Benchmark for FeAsS (P21/c)

Volume. Calculations give 14.17 Å³/atom with WC, 14.49 Å³/atom with rev-vdW-DF2, 14.48 Å³/atom with SevenNet-l3i5 (machine-learned potential), 14.45 Å³/atom with GGA-PBE, 13.91 Å³/atom with PET-OMAD-S (machine-learned potential), 14.53 Å³/atom with CHGNet 0.3.0 (machine-learned potential), 14.24 Å³/atom with PET-MAD-S 1.6 (machine-learned potential), 13.88 Å³/atom with GGA-PBEsol, 14.22 Å³/atom with r²SCAN, 14.06 Å³/atom with r2SCANh, 13.58 Å³/atom with LDA, 14.4 Å³/atom with MACE-MPA-0 (machine-learned potential), 14.09 Å³/atom with r2SCAN+rVV10 and 14.48 Å³/atom with PET-OMat-S (machine-learned potential). In the lab it is 14.62 Å³/atom (diffraction).

Thermal expansion at 300 K. Calculations give 7.537 10⁻⁶/K with r²SCAN, 7.412 10⁻⁶/K with PET-OMAD-S (machine-learned potential) and 7.144 10⁻⁶/K with GGA-PBEsol. In the lab it is 10.3 10⁻⁶/K (300 to 673 K, in situ synchrotron X-ray diffraction).

Heat capacity at 300 K. Calculations give 64.11 J/(K mol FeAsS) with r²SCAN, 63.78 J/(K mol FeAsS) with GGA-PBEsol and 64.44 J/(K mol FeAsS) with PET-OMAD-S (machine-learned potential). Experiment gives 68.43 J/(mol K) (heat capacity, 298.15 K, calorimetry from 5 K to above 600 K) and 70.17 J/(mol K) (heat capacity, arsenopyrite, 273 to 373 K, mean over 0-100 C).

Density. Calculations give 6.491 g/cm³ with GGA-PBEsol, 6.39 g/cm³ with r2SCAN+rVV10, 6.24 g/cm³ with GGA-PBE, 6.34 g/cm³ with r²SCAN, 6.41 g/cm³ with r2SCANh and 6.604 g/cm³ with LDA. In the lab it is 6.1 g/cm³ (arsenopyrite, 298 K), 6.21 g/cm³ (arsenopyrite, specific gravity, natural mineral), 6 g/cm³ (arsenopyrite, given as specific gravity) and 6.163 g/cm³ (arsenopyrite, 298 K).

Bulk modulus. Calculations give 164.9 GPa with GGA-PBEsol, 152 GPa with r²SCAN, 157 GPa with r2SCAN+rVV10 and 149.1 GPa with PET-OMAD-S (machine-learned potential). In the lab it is 123 GPa (powder, synchrotron X-ray diffraction in a diamond anvil cell to 28.2 GPa).

Entropy at 300 K. Calculations give 61.62 J/(K mol FeAsS) with r²SCAN, 63.24 J/(K mol FeAsS) with PET-OMAD-S (machine-learned potential) and 61.14 J/(K mol FeAsS) with GGA-PBEsol. Experiment gives 68.5 J/(mol K) (standard entropy, arsenopyrite, 298 K).